First-principles data

Experimentally, KTaO3 (Pm-3m) has a band gap of 3.5 eV (powder, diffuse reflectance). At the G0W0 and the Bethe-Salpeter equation, for the lowest exciton, which may be dark or indirect level, cubic KTaO₃ (on the r2SCAN structure) (remark: estimated for the indirect exciton, with the direct one at 4.36 eV) shows a computed E_g^opt of 3.65 eV.

Experiment gives TlBiS2 (R-3m) a band gap of 0.4 eV. According to G0W0 and the Wannier-Mott model, for the lowest exciton, which may be dark or indirect, TlBiS₂ (R-3m, No. 166) (on the r2SCAN+rVV10 structure) (remark: with the binding by the Wannier–Mott model) has a computed E_g^opt of 0.92 eV.